Computed values

Crystal, Space group, Case, Theory, Remark, Mean atomic volume [Å^3/atom], observed
RbUOCl4, C2/m, -, r2SCAN+rVV10, -, 26.6, -
AgCu2IrCl8, P-1, -, DFT-r2SCAN, -, 22.8, -
AsSeI, C2/m, -, rVV10, -, 30.8, AsSeI (P21/c): volume = 30.09 Å³/atom (diffraction)
CeIn3, Pm-3m, -, AM05, -, 24.7, volume = 25.80 Å³/atom (diffraction)
Nb3Fe, P4/mmm, -, DFT-r2SCAN, -, 16.4, -
SrMn6O11, Cmc21, -, r2SCAN+U, -, 10.6, -
Heusler LiPd2Ge, Fm-3m, -, DFT-r2SCAN, -, 13.7, -
LaCN2Cl, P21/m, -, r2SCAN+rVV10, -, 15.8, volume = 15.92 Å³/atom (diffraction)
CsAgB2Br8, P-3, -, r2SCAN+rVV10, -, 27.9, -
Hf3V, Fm-3m, -, DFT-PBEsol, -, 19.4, -
Pd3TeS4Se, R3, -, r2SCAN+D3(BJ), -, 18.7, -
NaLu2NbO6, R3, "R3-ordered, unlike-pair fraction 75%", DFT-PBEsol, -, 12.9, -
Pd2CrSe4, P4122, -, DFT-r2SCAN, -, 20.8, -
Na4SeS3, P3m1, -, DFT-HSE06, -, 23.1, -
HgIn2SiSe4S2, P-4, -, r2SCAN+rVV10, -, 26.6, -
CoPdCu2In, P3m1, -, mBEEF, not the ground state, 15.3, -
CuMnOsO6, P-31c, -, r2SCAN+U, -, 10.2, -
Pd2AuIn4, C2/m, -, DFT-HSE06, -, 21.8, -
CaYSc, C2/m, -, DFT-r2SCAN, -, 32.9, -
Ti2Cr2AlC3 MAX phase, -, -, DFT-r2SCAN, -, 11.0, -
Ag2Zn4Ga5, C2/m, -, DFT-r2SCAN, -, 16.9, -
NbZr3C2N2, Cmmm, -, DFT-HSE06, -, 11.9, -
Nb5N6, C2/m, -, DFT-r2SCAN, -, 11.2, Nb5N6 (P63/mcm): volume = 11.02 Å³/atom (diffraction)
Ti2NbSi2, P4/mbm, -, SevenNet-l3i5 (machine-learned potential), -, 15.7, -